DFT results

PBEsol+DMFT at 600 K with a fixed double counting, paramagnetic gives TmFePt4 [F-43m, No. 216] (double counting: fixed, bands: pbesol, kelvin: 600) (remark: 4f levels left out; 4f moments left out) a gap in the paramagnetic DMFT spectral function of 0.0 eV, a maximum persistent local moment μ_loc (one Cartesian component, paramagnetic DMFT) of 2.90 μ_B and a maximum DMFT instantaneous local moment √⟨m_z²⟩ of 2.99 μ_B.
Experiment gives BiMnO3 (monoclinic distorted perovskite, C2/c) a band gap of 0.9 eV (powder, soft X-ray emission and absorption). PBEsol+DMFT at 600 K, paramagnetic predicts that BiMnO3 [Pnma] (double counting: following, bands: pbesol, kelvin: 600) has a gap in the paramagnetic DMFT spectral function of 0.0 eV, a maximum persistent local moment μ_loc (one Cartesian component, paramagnetic DMFT) of 3.89 μ_B and a maximum DMFT instantaneous local moment √⟨m_z²⟩ of 4.01 μ_B.
PBEsol+DMFT at 600 K with a fixed double counting, paramagnetic predicts that MnTiTe2 [R-3m] (double counting: fixed, bands: pbesol, kelvin: 600) has a gap in the paramagnetic DMFT spectral function of 0.0 eV, a maximum persistent local moment μ_loc (one Cartesian component, paramagnetic DMFT) of 4.12 μ_B and a maximum DMFT instantaneous local moment √⟨m_z²⟩ of 4.18 μ_B.
r2SCAN+DMFT at 600 K with a fixed double counting, paramagnetic predicts that NiPd3Au7 [Cm, No. 8] (double counting: fixed, bands: r2scan, kelvin: 600) has a gap in the paramagnetic DMFT spectral function of 0.0 eV, a maximum persistent local moment μ_loc (one Cartesian component, paramagnetic DMFT) of 0.72 μ_B and a maximum DMFT instantaneous local moment √⟨m_z²⟩ of 1.01 μ_B.
PBEsol+DMFT at 600 K with a fixed double counting, paramagnetic predicts that Mn3Al2B2 [Cmmm, No. 65] has a gap in the paramagnetic DMFT spectral function of 0.0 eV, a maximum DMFT instantaneous local moment √⟨m_z²⟩ of 2.70 μ_B and a long-time μ_loc (DMFT) of 2.16 μ_B.
r2SCAN+DMFT at 600 K with a fixed double counting, paramagnetic gives Fe5Ni5Si6 [Amm2] (double counting: fixed, bands: r2scan, kelvin: 600) a gap in the paramagnetic DMFT spectral function of 0.0 eV, a maximum persistent local moment μ_loc (one Cartesian component, paramagnetic DMFT) of 0.95 μ_B and a maximum DMFT instantaneous local moment √⟨m_z²⟩ of 1.92 μ_B.
r2SCAN+DMFT at 600 K with a fixed double counting, paramagnetic gives CoZn [P4/nmm] a gap in the paramagnetic DMFT spectral function of 0.0 eV, a maximum DMFT instantaneous local moment √⟨m_z²⟩ of 1.48 μ_B and a maximum persistent local moment μ_loc (one Cartesian component, paramagnetic DMFT) of 0.60 μ_B.
r2SCAN+DMFT at 600 K with a fixed double counting, paramagnetic gives MnFeGa [Pnma, No. 62] a gap in the paramagnetic DMFT spectral function of 0.0 eV, a maximum DMFT instantaneous local moment √⟨m_z²⟩ of 3.26 μ_B and a long-time μ_loc (DMFT) of 2.92 μ_B.
r2SCAN+DMFT at 600 K with a fixed double counting, paramagnetic predicts that Ti4In2C [Pnnm] (double counting: fixed, bands: r2scan, kelvin: 600) has a gap in the paramagnetic DMFT spectral function of 0.0 eV, a correlation-induced mass enhancement calculated with DMFT of 1.22, a Sommerfeld constant per formula unit calculated within DMFT of 20.4 mJ/(mol K²), a maximum persistent local moment μ_loc (one Cartesian component, paramagnetic DMFT) of 0.23 μ_B and a maximum DMFT instantaneous local moment √⟨m_z²⟩ of 1.60 μ_B.
r2SCAN+DMFT at 600 K with a fixed double counting, paramagnetic predicts that HfMn4P2 [P42/mnm, No. 136] (double counting: fixed, bands: r2scan, kelvin: 600) has a gap in the paramagnetic DMFT spectral function of 0.0 eV, a maximum persistent local moment μ_loc (one Cartesian component, paramagnetic DMFT) of 0.60 μ_B and a maximum DMFT instantaneous local moment √⟨m_z²⟩ of 2.07 μ_B.
r2SCAN+DMFT at 600 K with a fixed double counting, paramagnetic gives TiAu2 [I4/mmm] (double counting: fixed, kelvin: 600) a gap in the paramagnetic DMFT spectral function of 0.0 eV and a correlation-induced mass enhancement calculated with DMFT of 1.43.
r2SCAN+DMFT at 600 K with a fixed double counting, paramagnetic gives Ti4Mn2O [Fd-3m, No. 227] (double counting: fixed, bands: r2scan, kelvin: 600) a gap in the paramagnetic DMFT spectral function of 0.0 eV, a correlation-induced mass enhancement calculated with DMFT of 1.26, a long-time μ_loc (DMFT) of 0.29 μ_B and an instantaneous local moment from dynamical mean-field theory of 2.07 μ_B.
r2SCAN+DMFT at 600 K with a fixed double counting, paramagnetic gives La4Ni3Zn [Pmm2, No. 25] a gap in the paramagnetic DMFT spectral function of 0.0 eV, a correlation-induced mass enhancement calculated with DMFT of 1.06, a Sommerfeld constant per formula unit calculated within DMFT of 16.8 mJ/(mol K²), a maximum DMFT instantaneous local moment √⟨m_z²⟩ of 0.99 μ_B and a maximum persistent local moment μ_loc (one Cartesian component, paramagnetic DMFT) of 0.04 μ_B.
r2SCAN+DMFT at 600 K with a fixed double counting, paramagnetic predicts that Er2Fe2Ge2C [C2/m] (remark: 4f levels left out; 4f moments left out) has a gap in the paramagnetic DMFT spectral function of 0.0 eV, a correlation-induced mass enhancement calculated with DMFT of 1.33, a Sommerfeld constant per formula unit calculated within DMFT of 16.4 mJ/(mol K²), a maximum DMFT instantaneous local moment √⟨m_z²⟩ of 1.80 μ_B and a maximum persistent local moment μ_loc (one Cartesian component, paramagnetic DMFT) of 0.33 μ_B.
r2SCAN+DMFT at 600 K with a fixed double counting, paramagnetic gives HfVPt6 [Fm-3m] (double counting: fixed, bands: r2scan, kelvin: 600) a gap in the paramagnetic DMFT spectral function of 0.0 eV, a maximum persistent local moment μ_loc (one Cartesian component, paramagnetic DMFT) of 1.28 μ_B and a maximum DMFT instantaneous local moment √⟨m_z²⟩ of 2.16 μ_B.
PBEsol+DMFT at 600 K with a fixed double counting, paramagnetic gives HfTi5N4 [C2/m, No. 12] a gap in the paramagnetic DMFT spectral function of 0.0 eV, a correlation-induced mass enhancement calculated with DMFT of 1.20, a Sommerfeld constant per formula unit calculated within DMFT of 15.3 mJ/(mol K²), a maximum DMFT instantaneous local moment √⟨m_z²⟩ of 1.56 μ_B and a maximum persistent local moment μ_loc (one Cartesian component, paramagnetic DMFT) of 0.14 μ_B.
r2SCAN+DMFT at 600 K with a fixed double counting, paramagnetic predicts that TiTa2FeCoGeC3 [P4mm] (double counting: fixed, bands: r2scan, kelvin: 600) has a gap in the paramagnetic DMFT spectral function of 0.0 eV, a maximum persistent local moment μ_loc (one Cartesian component, paramagnetic DMFT) of 0.70 μ_B and a maximum DMFT instantaneous local moment √⟨m_z²⟩ of 1.84 μ_B.
PBEsol+DMFT at 600 K with a fixed double counting, paramagnetic gives CaCo2P2 [P-3m1, No. 164] a gap in the paramagnetic DMFT spectral function of 0.0 eV, a correlation-induced mass enhancement calculated with DMFT of 1.32, a Sommerfeld constant per formula unit calculated within DMFT of 11.4 mJ/(mol K²), a maximum DMFT instantaneous local moment √⟨m_z²⟩ of 1.40 μ_B and a maximum persistent local moment μ_loc (one Cartesian component, paramagnetic DMFT) of 0.17 μ_B.
PBEsol+DMFT at 600 K with a fixed double counting, paramagnetic gives W2CoB2 [Immm, No. 71] a gap in the paramagnetic DMFT spectral function of 0.0 eV, a correlation-induced mass enhancement calculated with DMFT of 1.17, a Sommerfeld constant per formula unit calculated within DMFT of 6.5 mJ/(mol K²), a maximum DMFT instantaneous local moment √⟨m_z²⟩ of 1.42 μ_B and a maximum persistent local moment μ_loc (one Cartesian component, paramagnetic DMFT) of 0.10 μ_B.
PBEsol+DMFT at 600 K with a fixed double counting, paramagnetic gives Nb7Fe6B8 [P6/m] (double counting: fixed, bands: pbesol, kelvin: 600) a gap in the paramagnetic DMFT spectral function of 0.0 eV, a correlation-induced mass enhancement calculated with DMFT of 1.76, a Sommerfeld constant per formula unit calculated within DMFT of 63.6 mJ/(mol K²), a maximum persistent local moment μ_loc (one Cartesian component, paramagnetic DMFT) of 0.59 μ_B and a maximum DMFT instantaneous local moment √⟨m_z²⟩ of 1.84 μ_B.
PBEsol+DMFT at 600 K with a fixed double counting, paramagnetic gives ZrNiP2 [P4/nmm, No. 129] a gap in the paramagnetic DMFT spectral function of 0.0 eV, a correlation-induced mass enhancement calculated with DMFT of 1.11, a Sommerfeld constant per formula unit calculated within DMFT of 2.5 mJ/(mol K²), a maximum DMFT instantaneous local moment √⟨m_z²⟩ of 0.96 μ_B and a maximum persistent local moment μ_loc (one Cartesian component, paramagnetic DMFT) of 0.05 μ_B.
r2SCAN+DMFT at 600 K with a fixed double counting, paramagnetic gives YCrCoSi2 [P4/nmm, No. 129] (double counting: fixed, bands: r2scan, kelvin: 600) a gap in the paramagnetic DMFT spectral function of 0.0 eV and a long-time μ_loc (DMFT) of 0.96 μ_B.
PBEsol+DMFT at 600 K with a fixed double counting, paramagnetic predicts that La2FeTiSiN3 [P21/m, No. 11] (double counting: fixed, bands: pbesol, kelvin: 600) has a gap in the paramagnetic DMFT spectral function of 0.0 eV, a correlation-induced mass enhancement calculated with DMFT of 2.34, a Sommerfeld constant per formula unit calculated within DMFT of 23.1 mJ/(mol K²), a maximum persistent local moment μ_loc (one Cartesian component, paramagnetic DMFT) of 1.11 μ_B and a maximum DMFT instantaneous local moment √⟨m_z²⟩ of 2.01 μ_B.
PBEsol+DMFT at 600 K with a fixed double counting, paramagnetic gives Zr2Ni3Ga5 [Cmc21] a gap in the paramagnetic DMFT spectral function of 0.0 eV, a correlation-induced mass enhancement calculated with DMFT of 1.08, a Sommerfeld constant per formula unit calculated within DMFT of 9.0 mJ/(mol K²), a maximum DMFT instantaneous local moment √⟨m_z²⟩ of 1.02 μ_B and a maximum persistent local moment μ_loc (one Cartesian component, paramagnetic DMFT) of 0.03 μ_B.
PBEsol+DMFT at 600 K with a fixed double counting, paramagnetic gives Ta2Mn3Cu [P63/mmc, No. 194] a gap in the paramagnetic DMFT spectral function of 0.0 eV, a correlation-induced mass enhancement calculated with DMFT of 1.97, a Sommerfeld constant per formula unit calculated within DMFT of 24.4 mJ/(mol K²), a maximum DMFT instantaneous local moment √⟨m_z²⟩ of 2.30 μ_B and a maximum persistent local moment μ_loc (one Cartesian component, paramagnetic DMFT) of 0.98 μ_B.
r2SCAN+DMFT at 600 K with a fixed double counting, paramagnetic gives Mg2TiVN4 [I-4m2, No. 119] (double counting: fixed, bands: r2scan, kelvin: 600) a gap in the paramagnetic DMFT spectral function of 0.0 eV, a correlation-induced mass enhancement calculated with DMFT of 1.44, a maximum persistent local moment μ_loc (one Cartesian component, paramagnetic DMFT) of 0.47 μ_B and a maximum DMFT instantaneous local moment √⟨m_z²⟩ of 1.68 μ_B.
PBEsol+DMFT at 600 K with a fixed double counting, paramagnetic predicts that LuFeAl2 [Cmcm, No. 63] (double counting: fixed, bands: pbesol, kelvin: 600) has a gap in the paramagnetic DMFT spectral function of 0.0 eV, a correlation-induced mass enhancement calculated with DMFT of 1.74, a Sommerfeld constant per formula unit calculated within DMFT of 19.8 mJ/(mol K²), a maximum persistent local moment μ_loc (one Cartesian component, paramagnetic DMFT) of 0.91 μ_B and a maximum DMFT instantaneous local moment √⟨m_z²⟩ of 1.92 μ_B.
PBEsol+DMFT at 600 K with a fixed double counting, paramagnetic predicts that zinc-blende CoN (double counting: fixed, bands: pbesol, kelvin: 600) has a gap in the paramagnetic DMFT spectral function of 0.0 eV, a correlation-induced mass enhancement calculated with DMFT of 1.42, a Sommerfeld constant per formula unit calculated within DMFT of 5.0 mJ/(mol K²), a maximum persistent local moment μ_loc (one Cartesian component, paramagnetic DMFT) of 0.26 μ_B and a maximum DMFT instantaneous local moment √⟨m_z²⟩ of 1.63 μ_B.
r2SCAN+DMFT at 600 K with a fixed double counting, paramagnetic gives Mo2Mn3Si [P63/mmc, No. 194] (double counting: fixed, bands: r2scan, kelvin: 600) a gap in the paramagnetic DMFT spectral function of 0.0 eV and a maximum persistent local moment μ_loc (one Cartesian component, paramagnetic DMFT) of 1.02 μ_B.
PBEsol+DMFT at 600 K with a fixed double counting, paramagnetic predicts that NiPd5Te [P4/mmm, No. 123] (double counting: fixed, bands: pbesol, kelvin: 600) has a gap in the paramagnetic DMFT spectral function of 0.0 eV, a maximum persistent local moment μ_loc (one Cartesian component, paramagnetic DMFT) of 0.81 μ_B and a maximum DMFT instantaneous local moment √⟨m_z²⟩ of 1.06 μ_B.
r2SCAN+DMFT at 600 K with a fixed double counting, paramagnetic predicts that B2 ZrRu has a gap in the paramagnetic DMFT spectral function of 0.0 eV, a correlation-induced mass enhancement calculated with DMFT of 1.00, a Sommerfeld constant per formula unit calculated within DMFT of 1.3 mJ/(mol K²), an instantaneous local moment from dynamical mean-field theory of 1.439 μ_B and a long-time μ_loc (DMFT) of 0.00 μ_B.
PBEsol+DMFT at 600 K with a fixed double counting, paramagnetic predicts that CoTiN2 [P3m1, No. 156] (double counting: fixed, bands: pbesol, kelvin: 600) has a gap in the paramagnetic DMFT spectral function of 0.0 eV, a correlation-induced mass enhancement calculated with DMFT of 3.48, a Sommerfeld constant per formula unit calculated within DMFT of 29.0 mJ/(mol K²), a maximum persistent local moment μ_loc (one Cartesian component, paramagnetic DMFT) of 1.46 μ_B and a maximum DMFT instantaneous local moment √⟨m_z²⟩ of 2.00 μ_B.